Calculated properties

Within DFT-r2SCAN, SrF2 (P4/nmm) is found to have a calculated energy gap of 7.41 eV.

Within DFT-HSE06, WZ indium monophosphide is found to have a calculated energy gap of 1.53 eV. Measurements on InP (P63mc) find a band gap of 1.42 eV (nanostructure, 300 K, photoluminescence).

chalcopyrite cadmium tin diarsenide was studied in DFT (LDA), where its calculated energy gap equals 0.00 eV. Experimentally, it has a band gap of 0.26 eV (chalcopyrite, 0 K).

LiPdZnGe (F-43m) was studied in DFT-r2SCAN, where its calculated energy gap equals 0.00 eV.